Computed values

With r2SCAN with HSE06 band edges, we obtain for GdB$_{2}$/ZnO(10$\bar{1}$0) (remark: this method failed its lab check; 4f levels left out) a barrier height Φ$_{Bn}$ of -0.37 eV and a barrier height Φ$_{Bp}$ of 2.86 eV.

Calculations on a (101)-oriented Ga$_{6}$Ni$_{17}$O$_{26}$ surface [P1] with r2SCAN+U (remark: may be polar) yield an E$_{surf}$ of 1.4 J/m2.

With PBEsol+D3, we obtain for InGa2P3 [I-4m2] (+1.2% biaxial strain in the (001) plane) an atomic volume of 22 Å^3/atom.

Calculations on a S dopant on an O site in delafossite RhCuO$_{2}$ (at the chemical potential limit most favorable to the defect) with r2SCAN with HSE06 band edges yield a formation energy E$_{f}$ of the defect with charge 0 for a Fermi level at the top of the valence band of 1.22 eV.

With r2SCAN with HSE06 band edges, we obtain for interstitial H in yttrium cyanamide (Y$_{2}$(CN$_{2}$)$_{3}$) [R$\bar{3}$c] (at the chemical potential limit most favorable to the defect) a formation energy with the Fermi level at midgap of 1.56 eV.

With r2SCAN, we obtain for Mg$_{2}$SbN [P2/m] a magnetic moment per atom of 0.0 μ_B/atom.

Calculations on Au$_{2}$ZnF$_{12}$ [C2/c] with r2SCAN yield an average QTAIM atomic volume of Zn of 8.5 Å^3, an average QTAIM atomic volume of Au of 11.3 Å^3 and an average QTAIM atomic volume of F of 13.7 Å^3.

With r2SCAN + SOC, we obtain for n-type carriers in ordered Cd$_{0.5}$Zn$_{0.5}$SiP$_{2}$ [I$\bar{4}$] a S at carrier concentration 1e+18 cm⁻³ and T = 900 K of -647 μV K⁻¹, a S at carrier concentration 1e+19 cm⁻³ and T = 900 K of -450 μV K⁻¹, a S at carrier concentration 1e+20 cm⁻³ and T = 900 K of -261 μV K⁻¹ and a S at carrier concentration 1e+21 cm⁻³ and T = 900 K of -111 μV K⁻¹.

Calculations on Cu$_{3}$MnSr$_{2}$Ge$_{4}$ [P$\bar{4}$m2] with r2SCAN (remark: metallic, and in good metals electrons carry most of the heat) yield a B/G of 1.78, a speed of sound (longitudinal) of 4.58 km s⁻¹, a S-wave velocity V$_{S}$ of 2.59 km s⁻¹, a mean acoustic wave velocity of 2.89 km s⁻¹, a Debye temperature of 323 K and a minimum lattice thermal conductivity of 0.77 W/mK.

With r2SCAN, we obtain for Cs2S2O3·H2O [C2/m] a hydrogen electric field gradient (V$_{zz}$) of 3.69 ×10²¹ V/m², an electric field gradient asymmetry η at the hydrogen nucleus of 0.14, a modulus of the hydrogen nuclear quadrupole coupling e²Qq/h of 0.255 MHz and a highest H NQR frequency of 0.200 MHz.

Measurements on Cu2ZnSiS4 (Pmn21) find a volume of 18.26 Å³/atom (296 K, diffraction). Calculations on stannite Cu2ZnSiS4 [I-42m] with vdW-DF2 yield an atomic volume of 20 Å^3/atom.

With r2SCAN, we obtain for sodium orthoplumbate (Na$_{4}$PbO$_{4}$) [P$\bar{1}$] an energy above the ground-state hull of 22 meV/atom, a crystal binding energy relative to isolated atoms of 3.49 eV/atom, a ρ$_{calc}$ of 4.34 g/cm³ and a SOC-corrected formation energy of -1.412 eV/atom.